Computed values

Q: What does hybrid DFT (HSE06) give for L12 TiAl3 (Pm-3m, cubic) (-0.5% strain applied along the [110] axis)?
A: The calculated VBM–CBM gap is 0.00 eV.
Measurements on unstrained TiAl3 (phase not stated) find a band gap of 0 eV (metallic, no gap).

Q: What does HISS give for triclinic LiO8 (P-1, triclinic)?
A: The calculated VBM–CBM gap is 0.00 eV.

Task: estimate the hybrid DFT (HSE06) result for orthorhombic Na3GaAs2 (Ibam, orthorhombic).
Answer: calculated VBM–CBM gap 1.47 eV

Q: What does PBEsol-1/2 give for α-GeSe (geometry: r2SCAN-rVV10)?
A: The calculated VBM–CBM gap is 1.66 eV.
In the lab, it shows a band gap of 1.0 eV (single crystal, optical absorption).